Calculated properties

Within DFT-PBEsol, ordered Hg₀.₆Zn₀.₄S₀.₄Te₀.₆ in Imm2 is found to have a ΔEf of -0.28 eV/atom.
the calcium platinum phosphide CaPt₃P in I4mm was studied in DFT-PBEsol, where its ΔEf equals -0.87 eV/atom.
Within MACE-MPA-0 (machine-learned potential), Br₅Ca₂ClInTl in P1 is found to have a ΔEf of -1.73 eV/atom.
Within DFT-r2SCAN, the strontium lanthanum copper silicide SrLaCuSi₃ in Fmmm is found to have a ΔEf of -0.67 eV/atom.
Within DFT-HSE06, Ta4Ir in I4/m is found to have a ΔEf of -0.38 eV/atom.
Y2PtAg in Fm-3m was studied in RPA@r2SCAN, where its ΔEf equals -0.77 eV/atom.
CGe₂Sn in R3m was studied in BEEF-vdW, where its ΔEf equals 0.48 eV/atom.
Within r2SCAN+U, Ca2MnO4 in I4/mmm is found to have a ΔEf of -2.78 eV/atom.
Sc5Pb3 in P63/mcm was studied in vdW-DF2, where its ΔEf equals -0.33 eV/atom. Experiment gives Sc5Pb3 (P63/mcm) a formation enthalpy of -490 kJ/mol (by direct synthesis calorimetry).
Within DFT-r2SCAN, ordered WIr₃Si₀.₅Ge₁.₅ in I4mm is found to have a ΔEf of -0.13 eV/atom.
alpha-O₃Rh₂ was studied in HSEsol, where its ΔEf equals -0.95 eV/atom. As measured, O3Rh2 (phase not stated) has a formation enthalpy of -382.39 kJ/mol (298 K).
Within r2SCAN+rVV10, I₂PTh₂ in P-3m1 is found to have a ΔEf of -1.52 eV/atom.